| crystal | space group | case | method | remark | result | lab value |
|---|---|---|---|---|---|---|
| TiRuO<sub>4</sub> | P2<sub>1</sub>/c | - | r2SCAN | - | ΔE<sub>f</sub> -2.2 eV atom⁻¹ | - |
| CaPd<sub>2</sub>PSi | I4mm | - | HSE06 | doubtful: it includes the strain energy of another functional's geometry | ΔE<sub>f</sub> -1.0 eV atom⁻¹ | - |
| InAl5P6 | C222 | - | LDA | doubtful | effective mass of electrons 0.33 m_e | - |
| WTeO<sub>5</sub> | P2<sub>1</sub> | - | HSE06 | - | theoretical band gap 2.7 eV | - |
| SrAgSF | P4/nmm | - | r2SCAN | - | ∂E<sub>g</sub>/∂p 37.8 meV/GPa; theoretical bandgap volume deformation potential α<sub>V</sub> -2.42 eV; theoretical direct band gap deformation potential ∂E<sub>g</sub>,dir/∂ln V -2.42 eV; inverse volume compressibility 64.1 GPa | - |
| Nb<sub>2</sub>O<sub>2</sub>(SO<sub>4</sub>)<sub>3</sub> | Pna2<sub>1</sub> | C on the O site (C<sub>O</sub>), crystallographic site 4a located at 0.21, 0.47, 0.04 | r2SCAN with HSE06 band edges | - | no-phonon line energy for electron trapping by the defect in charge state +2 2.80 eV | - |
| TbFeO<sub>3</sub> (terbium orthoferrite) | Pnma | structure relaxed with r2SCAN+D4 | HSE06 | on the structure from r²SCAN+D4 | ε<sub>∞</sub> 5.01 | electronic permittivity = 4.79 (orthorhombic perovskite, single crystal, along b, 300 K, infrared reflectivity fit) |
| AuIrS2 | R-3m | at 300 K | r2SCAN | - | median mean free path (MFP) of heat-conducting phonons 140 nm; median group velocity of heat-carrying phonons 2.5 km s⁻¹; median phonon scattering time for heat-carrying modes 54 ps | - |
| Sn<sub>0.758</sub>Si<sub>0.242</sub>Se<sub>2</sub> | P-3m1 | random substitutional alloy | r2SCAN+rVV10 | - | E<sub>mix</sub> 21.4 meV atom⁻¹; symmetric Margules parameter W 0.349 eV per shared site; theoretical density 5.58 g/cm3; volume in excess of the Vegard's law prediction 0.5 % | - |
| V6FeSi | Pm-3 | - | r2SCAN | - | density of electronic states at ε<sub>F</sub> 0.87 per eV per atom | - |
| Fe<sub>6</sub>AlSi | P4/mmm | - | r2SCAN | - | resistivity–mean free path product along the worst axis 9.50 ×10⁻¹⁶ Ω m²; transport spin polarisation 70 % | - |
| La2MnAgN | P4/mmm | - | r2SCAN | - | average Bader charge of La 1.40 e; average Bader charge of Mn 0.23 e; average Bader charge of Ag -1.29 e; average Bader charge of N -1.74 e | - |
| RuGaCl6 | R-3 | +3% biaxial strain in the (0001) plane | HSE06 | - | theoretical band gap 1.7 eV | - |
| Sc<sub>6</sub>AsO<sub>12</sub> | R-3 | - | r2SCAN | - | nearest-neighbour bond length d(As–O) 1.84 angstrom; nearest-neighbour bond length d(Sc–O) 2.03 angstrom | - |
| chalcopyrite copper aluminum disulfide | - | H interstitial (H<sub>i</sub>) | r2SCAN with HSE06 band edges | further charges may be stable | trap level E<sub>t</sub> − E<sub>v</sub> (1+/1-) 1.31 eV; trap depth E<sub>c</sub> − E<sub>t</sub> (1+/1-) 1.85 eV | - |
| BaCoF4 | Cmc21 | - | PBE0 | - | theoretical band gap 6.0 eV | - |
| MgPt5Ge | P4/mmm | - | r2SCAN | - | density of electronic states at ε<sub>F</sub> 0.60 per eV per atom | - |
| AlGaAs<sub>2</sub>(100) (P-4m2) [zincblende (110)] grown on BAs(110) (F-43m) | - | - | r2SCAN+rVV10 | - | interfacial work of separation 1.13 J m-2; minimum atom–atom distance between film and substrate 2.05 angstrom; interfacial dipole energy -0.55 eV | - |
| Mg<sub>3</sub>NbRh<sub>4</sub> | Pmmm | - | r2SCAN | - | elastic modulus c<sub>44</sub> 64.6 GPa; elastic modulus c<sub>55</sub> 84.8 GPa; elastic modulus c<sub>66</sub> 77.6 GPa | - |
| Sr<sub>2</sub>Mg<sub>5</sub>Zn<sub>12</sub> | R-3m | - | r2SCAN | - | real part of the dielectric function at 633 nm -20; Im(ε) at 633 nm 20 | - |
| Ba<sub>3</sub>MgPtO<sub>6</sub> | R-3c | mobile electrons | HSE06 + spin-orbit coupling | The electrons are so heavy that they may hop rather than move in bands, which the calculation assumes | S at carrier concentration 1e+18 cm⁻³ and T = 900 K -860 uV/K; S at carrier concentration 1e+19 cm⁻³ and T = 900 K -662 uV/K; S at carrier concentration 1e+20 cm⁻³ and T = 900 K -463 uV/K; S at carrier concentration 1e+21 cm⁻³ and T = 900 K -264 uV/K | - |
| Hf<sub>6</sub>Ni<sub>7</sub>Ga<sub>16</sub> | Fm-3m | - | r2SCAN | - | interband ε<sub>2</sub> at 3 eV 14; interband ε<sub>2</sub> at 5 eV 13 | - |
| Cu(SCN)<sub>2</sub> (copper(II) thiocyanate) | P-1 | (100) facet, top layer S, then C, from the bulk band edges | HSE06 | - | E<sub>vac</sub> − E<sub>VBM</sub> 7.1 eV | - |
| LaPdSbO<sub>6</sub> | P312 | Fe on the Sb site (Fe<sub>Sb</sub>) | r2SCAN with HSE06 band edges | - | number of unpaired electrons per defect of charge +1 4; number of unpaired electrons per defect of charge 0 3; number of unpaired electrons per defect of charge -2 5 | - |
| Ti<sub>2</sub>WO<sub>6</sub> | C2/m | - | r2SCAN+U | - | elastic modulus c<sub>44</sub> 124 GPa; elastic modulus c<sub>55</sub> 166 GPa; elastic modulus c<sub>66</sub> 120 GPa; elastic modulus c<sub>15</sub> -10.8 GPa; elastic modulus c<sub>25</sub> 24.9 GPa; elastic modulus c<sub>35</sub> 17.9 GPa | - |
| La3TiN4 | Pmn21 | - | r2SCAN | - | 5d-projected local density of states at the Fermi level per eV per lanthanum atom 0.30; 4f-projected local density of states at the Fermi level per eV per lanthanum atom 0.068; 3d-projected local density of states at the Fermi level per eV per titanium atom 0.16; 2p-projected local density of states at the Fermi level per eV per nitrogen atom 0.040 | - |
| HfZrCSb | P-6m2 | - | HSE06 | - | mean density of states in a window of roughly ±0.2 eV centred on E<sub>F</sub> 0.400 states/eV per atom | - |
| SbTe<sub>2</sub> | C2/m | - | HISS+SOC | - | theoretical minimum direct energy gap 0.648 eV | - |
| CoN (cobalt mononitride) | F-43m | - | r2SCAN+rVV10 | - | mean atomic volume 9 Å³ per atom | - |
| RuWO<sub>4</sub> | Cmmm | - | BEEF-vdW | - | mean atomic volume 11 Å³ per atom | - |
| K<sub>2</sub>SbB<sub>3</sub>O<sub>8</sub> | P2<sub>1</sub>/c | at a temperature of 600 K | r2SCAN | - | lattice thermal conductivity along the a axis within a single 100 nm grain 1.1 W m-1 K-1; phonon thermal conductivity in the b direction inside one 100 nm grain 0.85 W m-1 K-1; lattice thermal conductivity κ<sub>L</sub> of an individual 100 nm crystallite along the c axis 0.75 W m-1 K-1 | - |
| Sc12In3Sn | P4/mmm | - | r2SCAN | - | total spin magnetization with SOC 8.20 μB per formula unit | - |